DFT results

Calculations on a CdSiAs2(110)/AgAlS2(110) heterostructure with HSE06 (remark: this method missed its lab check) yield a valence band offset ΔE_v (positive if lower in the substrate) of 1.05 eV and a conduction band offset ΔE_c (positive if lower in the substrate) of -0.67 eV. With PBEsol, we obtain for PdNi in R-3m a net magnetization of 0.55 μB per atom. Calculations on Ni2PtZn in No. 139 with r2SCAN yield a formation energy from the elements of -0.22 eV atom⁻¹. With r2SCAN+rVV10, we obtain for a Sb2S3(100)/rhombohedral BaTiO3(11-20) stack a work of separation per unit area of 0.62 J m⁻², a shortest interatomic distance across the interface of 2.35 angstrom and an interfacial dipole energy of 0.54 eV. With r2SCAN+U+rVV10, we obtain for NiF3 in No. 12 an AFM–PM transition temperature T_N of 13 K, a T_MFA of 32 K, a T_CW of -23 K, a magnon energy bandwidth of 19 meV, a fastest spin-wave speed of 5.4 km/s and a velocity of the slowest spin waves of 0.61 km/s. Calculations on Y6Pt2In in Immm with r2SCAN yield a formation energy from the elements of -0.82 eV atom⁻¹. Calculations on ScRu6Al5 in No. 71 with r2SCAN yield a Fermi-level density of states of 0.88 per eV per atom. With r2SCAN, we obtain for Ti6PtIn in No. 200 a bulk modulus B of 129 GPa. Calculations on Ca2Ag3Zn2 in C2/m with r2SCAN yield a CIELAB lightness of 86, an a* (CIELAB colour) of 2, a CIELAB b* (+ yellow, − blue) of 5 and a chroma (C*_ab) of 6. With r2SCAN+U, we obtain for NiMnV4O12 in No. 5 a ρ_calc of 3.47 g/cc and an energy relative to competing phases of 1 meV per atom. With r2SCAN, we obtain for CaGa2Se2S2 in No. 66 (at 300 K) an upper cut-off frequency enclosing 50% of the integrated spectral thermal conductivity κ(ω) for 100 nm grains of 63 cm-1 and an upper cut-off frequency enclosing 90% of the integrated spectral thermal conductivity κ(ω) for 100 nm grains of 257 cm-1. With r2SCAN+rVV10, we obtain for the (11-22) facet of Cs6K7 in No. 194 a surface energy γ of 0.13 J m⁻². With PBEsol, we obtain for TlK2InCl4 in P2/m a lowest ω_opt(Γ) (< 0 if imaginary) of 32.53 cm-1, a mean high-frequency relative permittivity of 3.357 and a n_∞ (orientational average) of 1.832. With HSE06, we obtain for Na2LaSbS4 in No. 5 a computed energy band gap of 2.01 eV. Calculations on amorphous nickel-hafnium-tantalum (60 at.% Ni, 31 at.% Hf and 9 at.% Ta) with r2SCAN (remark: a learned potential made the glass; some cells are partly ordered; this method failed its lab check) yield a total thermal conductivity at 300 K of 4.69 W/m·K, a charge-carrier thermal conductivity at 300 K of 4.20 W/m·K and a phonon thermal conductivity at 300 K of 0.50 W/m·K. With r2SCAN, we obtain for V2CrB2 in No. 127 a ρλ along the worst axis of 21.4 ×10⁻¹⁶ Ω m² and a charge-current spin polarization P_j of -33 %. With r2SCAN, we obtain for BaPd2P2 in No. 123 a root-mean-square displacement of barium along the c axis at 298 K of 0.106 angstrom, a √⟨u_⊥c²⟩ of Ba at 298 K of 0.102 angstrom, a root-mean-square displacement of palladium along the c axis at 298 K of 0.127 angstrom, a √⟨u_⊥c²⟩ of Pd at 298 K of 0.097 angstrom, a root-mean-square displacement of phosphorus along the c axis at 298 K of 0.095 angstrom and a √⟨u_⊥c²⟩ of P at 298 K of 0.092 angstrom. Calculations on In5Ni in No. 123 with r2SCAN yield a DOS within ~0.2 eV of E_F of 0.525 states/eV per atom. Calculations on Cm5Ru2O12 in No. 12 with r2SCAN shifted to the HSE06 gap yield a principal index of refraction at λ = 589 nm with vibration direction 21° from c of 2.90, an index of refraction at 589 nm along a principal axis tilted 39° from a of 3.26 and a refractive index n along [010] at λ = 589 nm of 3.97. Calculations on Be15Al4O21 in No. 157 with HSE06 yield a computed energy band gap of 8.81 eV. With r2SCAN, we obtain for ordered Sr0.5Ca1.5Sn in No. 26 an electron–LO-phonon coupling constant α_e of 0.482, a stabilisation energy of the electron polaron of 8.9 meV, an electron polaron effective mass of 0.26 m_0, a hole Fröhlich coupling constant of 0.698, an E_b (hole polaron) of 13 meV and an effective mass of the hole polaron of 0.49 m_0. With MS1, we obtain for IrBiSe in No. 198 (+1.6% uniaxial strain along [111]) a m_h* (harmonic average over directions) of 0.338 m_0. Calculations on ZrNbAlC in No. 187 with PBEsol yield a polycrystalline transverse sound velocity of 4.171 km/s and an elastic Debye temperature θ_D of 551.9 K. With r2SCAN, we obtain for LiAc3Ru2O9 in P-3m1 a computed energy band gap of 0.00 eV. Calculations on a Ta2C(01-11)/PrNbO4(010) stack with r2SCAN+rVV10 (remark: this method failed a lab check: work of separation) yield a work of separation per unit area of 1.55 J m⁻². Calculations on Cu2SiP2 in I-42d with r2SCAN yield a formation energy from the elements of -0.14 eV atom⁻¹. Experimentally, BaMoO4 (I41/a) has a bulk modulus of 56 GPa (scheelite, high-pressure synchrotron powder X-ray diffraction). With r2SCAN+U+rVV10, we obtain for tetragonal BaMoO4 a bulk modulus B of 68 GPa. Calculations on KAuS in No. 63 with r2SCAN yield a shear modulus μ of 8 GPa and a Young's modulus of elasticity of 22 GPa. Calculations on LaRuGe2Si in No. 107 with r2SCAN yield an unscreened Drude ħω_p of 4.20 eV, a lowest principal unscreened plasma frequency of 3.72 eV, a ħω of the lowest plasmon of 15.43 eV, a −ε_1/ε_2 at 633 nm of 0.01, a solar-weighted absorptance of an optically thick sample of 44 % and a daylight transmission at 10 nm thickness of 21 %. Calculations on C6H5N2Cl in No. 2 with r2SCAN yield a r2SCAN band gap before spin-orbit correction of 2.62 eV. Calculations on Ca2ZnSn in No. 11 with r2SCAN yield a computed energy gap including spin-orbit interaction of 0.00 eV. In experiments on CuPO3F (P-1), the volume is 13.04 Å³/atom (120 K, diffraction). Calculations on CuPO3F in No. 2 with r2SCAN yield a volume of 13.2 Å3/atom.